Computed values

Al6(BO3)5F3 (space group P63/m); DFT (r2SCAN) (remark: without LO-TO splitting); highest-frequency Γ mode without LO–TO splitting: 1452 cm^-1
rock-salt RbF (space group Fm-3m); DFT (PBEsol) (remark: without LO-TO splitting); highest-frequency Γ mode without LO–TO splitting: 148 cm^-1 [experiment: highest zone-centre phonon 156 cm⁻¹ (far-infrared reflection)]
ordered Rb0.5Li0.5IO3 (space group #6); SevenNet-l3i5 (machine-learned potential) (remark: without LO-TO splitting); highest-frequency Γ mode without LO–TO splitting: 786 cm^-1
D022 Pd3V; DFT (PBEsol) (remark: without LO-TO splitting); highest-frequency Γ mode without LO–TO splitting: 223 cm^-1